- CuCoGaO4 in Imma, orthorhombic: r2SCAN+U shifted to the HSE06 gap long-wavelength refractive index 2.57, electronic contribution to the dielectric constant 6.58, RI at 589 nm 3.76, birefringence Δn at long wavelengths 0.192, birefringence Δn at 589 nm 1.224, lowest photon energy with direct absorption coefficient α_dir ≥ 1 μm⁻¹ 1.88 eV
- Li2Sn(OH)6·2H2O in P21/c, electrons: HSE06 + SOC thermopower at 900 K for a doping level of 1e+18 cm⁻³ -554 uV/K, thermopower at 900 K for a doping level of 1e+19 cm⁻³ -357 uV/K, thermopower at 900 K for a doping level of 1e+20 cm⁻³ -173 uV/K
- MnV2O6 in P-31m, trigonal: HSE06 calculated smallest direct band-gap energy Eg,dir 1.69 eV [measured: MnV2O6 (C2/m): smallest direct gap = 1.44 eV (powder, diffuse reflectance)]
- AgUCl6 in C2/m, monoclinic: r2SCAN+rVV10 m*h (2° off [101]) 0.59 m_0, b-axis hole mass mh,b 4.0 m_0, [10−1] hole mass 28 m_0
- VCo in Pm-3m, cubic: r2SCAN maximum local magnetic moment 1.56 μB, volume magnetization μ0M 0.95 T, magnitude of the spin polarization at the Fermi level 64 %, energy by which FM order is favored over the best competing order 78 meV per magnetic atom
- NaScSeS in R3m, rhombohedral: HSE06 calculated smallest direct band-gap energy Eg,dir 3.22 eV, calculated fundamental gap including spin–orbit effects 2.22 eV, calculated minimum direct band gap with spin-orbit coupling 3.10 eV
- HfZr3C3N in R3m, rhombohedral: r2SCAN ΔEf -1.30 eV per atom
- CsSi3P2 in Fdd2, orthorhombic: r2SCAN+rVV10 theoretical density 3.18 g/cm³, energy relative to competing phases 32 meV/atom, cohesive energy Ec 4.05 eV per atom
- Ti6Sn2O in P-3m1, trigonal, palladium dissolved at low concentration: r2SCAN (remark: it replaces Sn; with a chemical potential of -1.06 eV for the replaced atom) solution energy E_sol (elemental solute reference) -0.55 eV
- CePd5Ag2 in I4/mmm, tetragonal: r2SCAN+rVV10 bulk modulus 148 GPa
- TiFeCoAl in F-43m: r2SCAN (remark: signs depend on the cell's orientation) piezo coefficient d14 -2.6 pC/N
- Ni11Ge2Se4 in P-4m2, tetragonal: r2SCAN+rVV10 interlayer sliding barrier 9.25 meV Å⁻², sliding barrier ΔE_slide (larger value if there are two inequivalent gaps) 9.25 meV Å⁻²
- LiFeO2 in P2/c, monoclinic: r2SCANh atomic volume 8.9 Å3/atom
- RhCu8 in I4/mmm, tetragonal: r2SCAN absolute ratio of negative- to positive-Grüneisen mode contributions to thermal expansion at 300 K, calculated with r²SCAN 0.00 %
- ZnAlPSe in R3m, rhombohedral, fluorine incorporated on the selenium sublattice: r2SCAN with HSE06 band edges full width at half maximum of the emission band at 300 K for hole capture at charge -1 0.43 eV
- V3Ni2 in I4/mmm, +1% uniaxial strain along [001]: r2SCAN average lateral strain -0.279 %